Computed values

- Mo4GaGeC2 (P-6m2), -3% uniaxial strain along [0001]: r²SCAN lattice constant a 3.148 Å, lattice constant c 12.35 Å, density 8.622 g/cm³, mean distance to the nearest neighbour 2.265 Å, shortest distance from Ge to its first shell of neighbours 2.655 Å, longest distance from Ge to its first shell of neighbours 2.655 Å
- Cr3B4 (Immm): r²SCAN lattice constant a 2.913 Å, lattice constant b 3.066 Å, lattice constant c 12.849 Å [lab value: a = 2.952, b = 2.986, c = 13.02 Å (diffraction, on the paper's own axes)]
- SrPtSbAs (Pm): GGA-PBEsol lattice constant a 4.566 Å, lattice constant b 4.798 Å, lattice constant c 9.058 Å, density 8.290 g/cm³, mean distance to the nearest neighbour 2.751 Å
- Li2InAlSe4 (I-4): r²SCAN lattice constant a 5.931 Å, lattice constant c 11.24 Å, density 3.959 g/cm³, mean distance to the nearest neighbour 2.461 Å, mean distance from Se to its 4 nearest neighbours 2.527 Å
- BeCdGe2As4 (I-4), +2% uniaxial strain along [001]: HSE lattice constant a 5.625 Å, lattice constant c 11.43 Å, density 5.202 g/cm³, mean distance to the nearest neighbour 2.377 Å, shortest distance from Ge to its first shell of neighbours 2.444 Å, longest distance from Ge to its first shell of neighbours 2.472 Å
- AlB2-type vanadium diboride (P6/mmm), substitutional chlorine impurity at the boron site, 1 in 16: r²SCAN lattice constant a 3.029 Å, lattice constant c 3.212 Å, mean distance from the doped site to its 3 nearest neighbours 2.192 Å, change in volume per atom 9.723 %
- trirutile cobalt antimonate: vdW-DF2 lattice constant a 4.798 Å, lattice constant c 9.691 Å [lab value: a = 4.65, c = 9.276 Å (trirutile)]
- rhombohedral arsenic: revPBE (remark: it relaxed far from the starting structure) lattice constant a 3.636 Å, lattice constant c 24.272 Å [lab value: a = 3.76, c = 10.555 Å (powder, 298 K)]
- beryllium bromide (BeBr2) (Ibam): B3LYP (remark: it relaxed far from the starting structure) lattice constant a 9.655 Å, lattice constant b 17.623 Å, lattice constant c 5.656 Å [lab value: a = 5.569, b = 10.405, c = 5.543 Å (diffraction, on the paper's own axes)]
- wolframite-type gallium tantalate, -1.2% biaxial strain in the (001) plane: HSE lattice constant a 4.541 Å, lattice constant b 5.505 Å, lattice constant c 5.012 Å, density 8.341 g/cm³, mean distance to the nearest neighbour 1.917 Å, shortest distance from Ta to its first shell of neighbours 1.891 Å [lab value: GaTaO4 (P2/c): a = 4.594, b = 5.572, c = 4.968 Å (powder XRD, on the paper's own axes)]
- modified-fluorite ruthenium dioxide, substitutional selenium impurity at the ruthenium site, 25% Se: r²SCAN lattice constant a 4.962 Å, mean distance from the doped site to its 6 nearest neighbours 2.145 Å, change in volume per atom 7.787 %
- Li2In2GeSe6 (Cc): LDA lattice constant a 12.518 Å, lattice constant b 7.316 Å, lattice constant c 12.478 Å, cell angle β 110.59 degrees [lab value: a = 12.723, b = 7.453, c = 12.67 Å (single crystal, 296 K, single-crystal diffraction, on the paper's own axes)]
- Ga2B4As3Sb3 (P3m1), +2% biaxial strain in the (0001) plane: r²SCAN lattice constant a 3.829 Å, lattice constant c 18.44 Å, density 5.480 g/cm³, mean distance to the nearest neighbour 2.241 Å, shortest distance from B to its first shell of neighbours 2.068 Å, longest distance from B to its first shell of neighbours 2.331 Å
- ScMoN3 (Ama2), +1.5% biaxial strain in the (100) plane: HSE lattice constant a 3.540 Å, lattice constant b 14.50 Å, lattice constant c 5.147 Å, density 4.599 g/cm³, mean distance to the nearest neighbour 1.892 Å, shortest distance from N to its first shell of neighbours 1.761 Å
- NbCo3 (P6_3mc): GGA-PBEsol lattice constant a 4.646 Å, lattice constant c 15.216 Å
- BaMg6Sn2 (P4/mmm): r²SCAN lattice constant a 4.815 Å, lattice constant c 10.34 Å
- Ti3In5 (Pmmm): r²SCAN lattice constant a 4.218 Å, lattice constant b 4.352 Å, lattice constant c 8.681 Å, density 7.479 g/cm³, mean distance to the nearest neighbour 2.963 Å
- Ga4BNP4 (R3m): r²SCAN lattice constant a 3.603 Å, lattice constant c 44.46 Å, density 4.262 g/cm³, mean distance to the nearest neighbour 2.124 Å
- β-magnesium pyrovanadate: r²SCAN lattice constant a 4.930 Å, lattice constant b 5.407 Å, lattice constant c 10.59 Å, density 3.285 g/cm³, mean distance to the nearest neighbour 1.757 Å, shortest distance from Mg to its first shell of neighbours 1.985 Å [lab value: a = 4.928, b = 5.416, c = 10.67 Å (powder X-ray diffraction, on the paper's own axes), density = 3.1 g/cm³ (triclinic)]
- Heusler Co2TiSn: revPBE lattice constant a 6.128 Å [lab value: a = 6.067 Å (diffraction)]
- rubidium tetrachlorocuprate (Rb2CuCl4) (Cmce): HSEsol lattice constant a 15.441 Å, lattice constant b 7.116 Å, lattice constant c 7.116 Å [lab value: a = 15.54 Å (295 K, neutron powder diffraction, on the paper's own axes)]
- Ta5AlSi2 (I4/mcm), substitutional germanium impurity at the silicon site, 25% Ge: r²SCAN lattice constant a 6.618 Å, lattice constant c 11.92 Å, mean distance from the doped site to its 9 nearest neighbours 2.628 Å, change in volume per atom 0.759 %
- Zr2TaNbO8F2 (P2): HSE lattice constant a 6.199 Å, lattice constant b 4.122 Å, lattice constant c 7.247 Å, density 5.580 g/cm³, mean distance to the nearest neighbour 1.936 Å, β of the conventional cell 90.06 °
- Sc3CrO6 (R-3): PBE+U lattice constant a 8.830 Å, lattice constant c 10.314 Å [lab value: a = 8.82, c = 10.22 Å]
- MgTi2Rh3 (P4/mmm): r²SCAN lattice constant a 3.106 Å, lattice constant c 9.212 Å, density 8.011 g/cm³, mean distance to the nearest neighbour 2.639 Å
- WV2Se4Te2 (P3m1), spins ferromagnetic: rev-vdW-DF2 lattice constant a 3.394 Å, lattice constant c 20.28 Å, density 7.031 g/cm³, mean distance to the nearest neighbour 2.582 Å
- L10 titanium aluminide, -0.5% uniaxial strain along [001]: r²SCAN lattice constant a 2.816 Å, lattice constant c 4.042 Å, density 3.878 g/cm³, mean distance to the nearest neighbour 2.816 Å, shortest distance from Al to its first shell of neighbours 2.816 Å, longest distance from Al to its first shell of neighbours 2.837 Å [lab value: TiAl (tetragonal P4/mmm): a = 2.831, c = 4.067 Å (phase in multiphase Ta-doped Ti-Al alloy, XRD Rietveld refinement); unstrained TiAl (γ, P4/mmm): density = 3.83 g/cm³]
- Hf2Zr2NbN5 (C2): r²SCAN lattice constant a 5.545 Å, lattice constant b 16.03 Å, lattice constant c 3.197 Å
- Ga2NAs (R3m), -0.8% biaxial strain in the (0001) plane: r²SCAN lattice constant a 3.566 Å, lattice constant c 18.07 Å, density 5.719 g/cm³, mean distance to the nearest neighbour 2.090 Å, shortest distance from N to its first shell of neighbours 1.951 Å, longest distance from N to its first shell of neighbours 2.127 Å
- Hf3Mn2Ag (P4/mmm), at 10 GPa: r²SCAN lattice constant a 3.099 Å, lattice constant c 9.944 Å, density 13.10 g/cm³, mean distance to the nearest neighbour 2.682 Å, shortest distance from Hf to its first shell of neighbours 2.611 Å, longest distance from Hf to its first shell of neighbours 3.099 Å
- Hf2TiS3Se3 (R3): r2SCAN+rVV10 lattice constant a 6.278 Å, lattice constant c 18.01 Å, density 5.979 g/cm³, mean distance to the nearest neighbour 2.510 Å
- Rh7Sn3 (C2/m): r²SCAN lattice constant a 14.27 Å, lattice constant b 4.048 Å, lattice constant c 5.577 Å, density 11.52 g/cm³, mean distance to the nearest neighbour 2.701 Å, β of the conventional cell 105.6 °